Simulation summary

## Rb$_2$ThSi$_3$O$_9$ (space group No. 176)
r²SCAN results
isochoric heat capacity (50 K): 80 J/(mol K)
isochoric heat capacity (100 K): 140 J/(mol K)
isochoric heat capacity (200 K): 216 J/(mol K)
isochoric heat capacity (298 K): 264 J/(mol K)
isochoric heat capacity (600 K): 332 J/(mol K)
isochoric heat capacity (1000 K): 357 J/(mol K)

## Mg$_{17}$Ga$_{12}$ (space group No. 217)
r²SCAN results
energy above hull: 52 meV/atom
cohesive energy: 2.29 eV/atom
states at Fermi level: 0.32 per eV per atom
unenhanced Sommerfeld coefficient: 21.8 mJ/(mol K²)
density: 3.72 g/cm³

## Tm$_2$OsB$_6$ (space group No. 55)
r²SCAN results
remark: 4f levels left out
energy above hull: 0.0 meV/atom
states at Fermi level: 0.07 per eV per atom
unenhanced Sommerfeld coefficient: 1.44 mJ/(mol K²)
density: 10.57 g/cm³
formation energy with spin-orbit coupling: -0.785 eV/atom

## CuAsTe (space group No. 62)
r²SCAN results
vibrational entropy (50 K): 17.1 J/(mol K)
vibrational entropy (100 K): 45.6 J/(mol K)
vibrational entropy (200 K): 88.5 J/(mol K)
vibrational entropy (298 K): 116.7 J/(mol K)
vibrational entropy (600 K): 167.7 J/(mol K)
vibrational entropy (1000 K): 205.8 J/(mol K)

## BeOsHf<sub>2</sub>B (space group #26)
a learned potential, harmonic, on a structure that the potential relaxed and DFT didn't results
ratio of the lowest phonon gap's upper edge to its lower (1 if there is no gap) by a learned potential: 2.11
zero-point energy by a learned potential: 55.7 meV per atom
vibrational entropy at 298 K by a learned potential: 121.5 J/(mol K)

## MgRh5Zn4 (space group P4/mmm)
r²SCAN results
energy above hull: 5 meV/atom
cohesive energy: 3.92 eV/atom
states at Fermi level: 0.49 per eV per atom
unenhanced Sommerfeld coefficient: 11.6 mJ/(mol K²)
density: 9.79 g/cm³

## Ba2NbS2Se2 (space group I4/mmm)
PBEsol+DMFT results
electronic heat capacity coefficient γ: 15.099 mJ/(mol K²)

## Ca$_2$Ti$_2$As$_2$OCl$_2$ (space group No. 139), +1.5% biaxial strain in the (001) plane, other dimensions held
PBEsol+DMFT results
electronic heat capacity coefficient γ: 16.794 mJ/(mol K²)

## Ti$_2$Pt$_6$B (space group No. 225)
PBEsol+DMFT results
electronic heat capacity coefficient γ: 55.134 mJ/(mol K²)

## La$_2$PtCu$_4$Ga$_3$ (space group No. 115)
r²SCAN results
energy above hull: 86 meV/atom
cohesive energy: 4.26 eV/atom
states at Fermi level: 0.54 per eV per atom
unenhanced Sommerfeld coefficient: 12.8 mJ/(mol K²)
density: 8.50 g/cm³
formation energy with spin-orbit coupling: -0.491 eV/atom

## Mn$_6$Rh$_5$Pd (space group No. 65)
r²SCAN results
energy above hull: 8 meV/atom
cohesive energy: 4.66 eV/atom
states at Fermi level: 0.67 per eV per atom
unenhanced Sommerfeld coefficient: 18.8 mJ/(mol K²)
density: 9.32 g/cm³

## BaSn2O3 (space group C2)
r²SCAN results
vibrational entropy (50 K): 30.0 J/(mol K)
vibrational entropy (100 K): 70.8 J/(mol K)
vibrational entropy (200 K): 136.2 J/(mol K)
vibrational entropy (298 K): 184.2 J/(mol K)
vibrational entropy (600 K): 280.8 J/(mol K)
vibrational entropy (1000 K): 355.2 J/(mol K)

## HfV2Al4 (space group I4/mmm)
PBEsol+DMFT results
electronic heat capacity coefficient γ: 8.064 mJ/(mol K²)

## NiRh$_2$ (space group No. 47)
r²SCAN results
energy above hull: 38 meV/atom
cohesive energy: 5.14 eV/atom
states at Fermi level: 1.13 per eV per atom
unenhanced Sommerfeld coefficient: 8.01 mJ/(mol K²)
density: 11.37 g/cm³

## Ca$_3$Cu$_2$Si$_4$ (space group No. 12)
r²SCAN results
energy above hull: 5 meV/atom
cohesive energy: 4.15 eV/atom
states at Fermi level: 0.36 per eV per atom
unenhanced Sommerfeld coefficient: 7.56 mJ/(mol K²)
density: 3.29 g/cm³

## CsCl-type RhMg (space group Pm-3m)
PBEsol results
mean linear thermal expansion coefficient at 300 K: 11.95 10⁻⁶/K
mean Grüneisen parameter at 300 K: 1.772
heat capacity at constant pressure at 300 K: 47.18 J/(mol K)
entropy at 298.15 K: 59.78 J/(mol K)

## SrRhO (space group No. 131)
PBEsol+DMFT results
electronic heat capacity coefficient γ: 12.555 mJ/(mol K²)

## Ti4PdAl (space group P4/mmm)
r²SCAN results
energy above hull: 28 meV/atom
cohesive energy: 4.78 eV/atom
states at Fermi level: 0.61 per eV per atom
unenhanced Sommerfeld coefficient: 8.64 mJ/(mol K²)
density: 5.54 g/cm³

## TaNi2Pt6 (space group C2/m)
r²SCAN results
energy above hull: 50 meV/atom
cohesive energy: 6.08 eV/atom
states at Fermi level: 0.84 per eV per atom
unenhanced Sommerfeld coefficient: 17.73 mJ/(mol K²)
density: 18.75 g/cm³
formation energy with spin-orbit coupling: -0.364 eV/atom

## ZrRhZnAl (space group F-43m)
r²SCAN results
energy above hull: 81 meV/atom
cohesive energy: 4.74 eV/atom
states at Fermi level: 0.27 per eV per atom
unenhanced Sommerfeld coefficient: 2.52 mJ/(mol K²)
density: 7.51 g/cm³

## PbFCl-type lanthanum fluoride sulfide (LaSF)
PBEsol results
lowest optical phonon at the zone centre (negative if imaginary): 90.05 cm⁻¹
mean linear thermal expansion coefficient at 300 K: 12.84 10⁻⁶/K
thermal expansion coefficient across the c axis at 300 K: 12.89 10⁻⁶/K
thermal expansion coefficient along the c axis at 300 K: 12.72 10⁻⁶/K
mean Grüneisen parameter at 300 K: 1.893
heat capacity at constant pressure at 300 K: 70.35 J/(mol K)

## VAu (space group No. 11)
PBEsol+DMFT results
electronic heat capacity coefficient γ: 5.222 mJ/(mol K²)

## V2Mn3Al (space group P4/mmm)
PBEsol+DMFT results
electronic heat capacity coefficient γ: 42.288 mJ/(mol K²)

## CuInSeS (space group No. 24)
r²SCAN results
vibrational entropy (50 K): 21.6 J/(mol K)
vibrational entropy (100 K): 56.0 J/(mol K)
vibrational entropy (200 K): 109.6 J/(mol K)
vibrational entropy (298 K): 146.0 J/(mol K)
vibrational entropy (600 K): 213.2 J/(mol K)
vibrational entropy (1000 K): 263.6 J/(mol K)

## Ca$_2$Au$_4$Ga$_3$Al (space group No. 115)
r²SCAN results
energy above hull: 2 meV/atom
cohesive energy: 3.63 eV/atom
states at Fermi level: 0.37 per eV per atom
unenhanced Sommerfeld coefficient: 8.8 mJ/(mol K²)
density: 9.08 g/cm³
formation energy with spin-orbit coupling: -0.652 eV/atom

## ahlfeldite (NiSeO$_3$·2H$_2$O)
r2SCAN+U results
isochoric heat capacity (50 K): 23 J/(mol K)
isochoric heat capacity (100 K): 66 J/(mol K)
isochoric heat capacity (200 K): 123 J/(mol K)
isochoric heat capacity (298 K): 157 J/(mol K)
isochoric heat capacity (600 K): 207 J/(mol K)
isochoric heat capacity (1000 K): 232 J/(mol K)

## PdVS$_2$ (space group No. 187)
r²SCAN results
energy above hull: 100 meV/atom
cohesive energy: 4.49 eV/atom
states at Fermi level: 0.59 per eV per atom
unenhanced Sommerfeld coefficient: 5.56 mJ/(mol K²)
density: 5.78 g/cm³

## Co2Ir2Rh (space group P4/n), 2 + 2 superlattice
PBEsol+DMFT results
electronic heat capacity coefficient γ: 41.230 mJ/(mol K²)

## ScFeIn (space group No. 107)
PBEsol+DMFT results
electronic heat capacity coefficient γ: 6.339 mJ/(mol K²)

## kagome iron germanide (FeGe)
PBEsol+DMFT results
electronic heat capacity coefficient γ: 40.28 mJ/(mol K²)
measured: FeGe (P213): Sommerfeld coefficient 10.6 mJ/(mol K²) (at low temperatures, from the heat capacity, on single crystals)

## Mo$_6$AlPt (space group No. 200), 1 + 1 superlattice
PBEsol+DMFT results
electronic heat capacity coefficient γ: 10.480 mJ/(mol K²)

## BaMg$_2$IrGe (space group No. 123)
r²SCAN results
energy above hull: 115 meV/atom
cohesive energy: 3.72 eV/atom
states at Fermi level: 0.42 per eV per atom
unenhanced Sommerfeld coefficient: 5.00 mJ/(mol K²)
density: 6.07 g/cm³
formation energy with spin-orbit coupling: -0.424 eV/atom